{"compound": "rhombohedral InMn2Ni4Sn", "space_group": "R-3m, No. 166", "system": "transition: Curie", "method": "PBE linear response, Monte Carlo", "TC from linear-response Jij [K]": 413}
{"compound": "tetragonal TaTiW2", "space_group": "P4/mmm, No. 123", "method": "GGA-PBEsol", "K0 [GPa]": 233}
{"compound": "orthorhombic AlCuGeS4", "space_group": "Imma, No. 74", "method": "r²SCAN", "ρ_calc [g cm⁻³]": 3.93, "formation energy with respect to competing phases [meV/atom]": 40, "atomisation energy per atom [eV/atom]": 4.00, "experimental value": "AlCuGeS4 (tetragonal): density 3.4 g/cm³ (calculated from lattice parameters, X-ray)"}
{"compound": "cubic Br6Cs2Sn", "method": "an optimally tuned hybrid with spin-orbit coupling", "theoretical band gap [eV]": 3.5}
{"compound": "Zr3CdC", "space_group": "Pm-3m", "method": "GGA-PBEsol", "smallest principal value of the phonon-limited resistivity tensor at 300 K [μΩ·cm]": 32.77, "ρ_max/ρ_min over crystal directions": 1.00, "electron-phonon resistivity at 77 K in the Ziman approximation [μΩ·cm]": 5.30, "phonon-limited temperature coefficient of resistivity α (300 K) [% per K]": 0.37, "electron mean free time in the Drude model at 300 K [fs]": 11.0, "ħω_p (PBEsol) [eV]": 3.69}
{"compound": "cubic CHf", "space_group": "Fm-3m, No. 225", "system": "in the TaC lattice", "method": "r²SCAN", "DOS near EF (about ±0.2 eV) [states/eV per atom]": 0.122, "ħω_p (directional average) [eV]": 3.663, "orientationally averaged ρλ figure of merit [10⁻¹⁶ Ω m²]": 27.89}
{"compound": "half-Heusler HfRhSb", "method": "rev-vdW-DF2", "total magnetic moment per atom [μB per atom]": 0.0}
{"compound": "tetragonal Al2PSb", "space_group": "P-4m2, No. 115", "system": "under an applied pressure of 1 GPa", "method": "GGA-PBE", "theoretical Eg (direct) [eV]": 0.643}
{"compound": "orthorhombic Ge2N3Na", "space_group": "Cmc21, No. 36", "method": "GGA-PBE", "total magnetic moment per atom [μB per atom]": 0.0}
{"compound": "rhombohedral BrKO3", "space_group": "R3m, No. 160", "method": "r²SCAN", "mean atomic volume [Å³/atom]": 17, "experimental value": "volume 16.95 Å³/atom (diffraction)"}
{"compound": "CsI", "space_group": "Fm-3m", "method": "GGA-PBEsol", "K0 [GPa]": 10, "experimental value": "CsI (phase not stated): bulk modulus 12.6 GPa (298 K, adiabatic, from single-crystal elastic constants, ultrasonic)"}
{"compound": "NbVO5", "space_group": "P4/n", "method": "r²SCAN", "ρ_calc [g cm⁻³]": 4.03, "formation energy with respect to competing phases [meV/atom]": 7, "atomisation energy per atom [eV/atom]": 6.33}